Reported measurements

KAlSi2O6 (tetragonal, I41/a, 160 atoms per cell, single crystal) by measurement -> conventional cell volume 2374 Å³, or 14.84 Å³ per atom
Lu2Cu2O5 (Pna21, 36 atoms per cell, diffraction) by measurement -> conventional cell volume 449.9 Å³, or 12.50 Å³ per atom
Fe2B (CuAl2 type, I4/mcm, Z = 4) by measurement -> conventional cell volume 111 Å³, or 9.25 Å³ per atom
Cs4SrSn3Se9 (R3, hexagonal axes, Z = 3, 293 K, diffraction) by measurement -> conventional cell volume 1770 Å³, or 34.71 Å³ per atom
NdNi5Sn (CeNi5Sn type, P63/mmc, Z = 4) by measurement -> conventional cell volume 414.1 Å³, or 14.79 Å³ per atom
ThIn3 (L12, Pm-3m, 4 atoms per cell, 298 K, X-ray powder diffraction) by measurement -> conventional cell volume 103.5 Å³, or 25.87 Å³ per atom
K2NaMoF6 (Fm-3m, Z = 4, diffraction) by measurement -> conventional cell volume 614.3 Å³, or 15.36 Å³ per atom
AgH2C3N2 (P21/c, 32 atoms per cell, 298 K, diffraction) by measurement -> conventional cell volume 370.1 Å³, or 11.56 Å³ per atom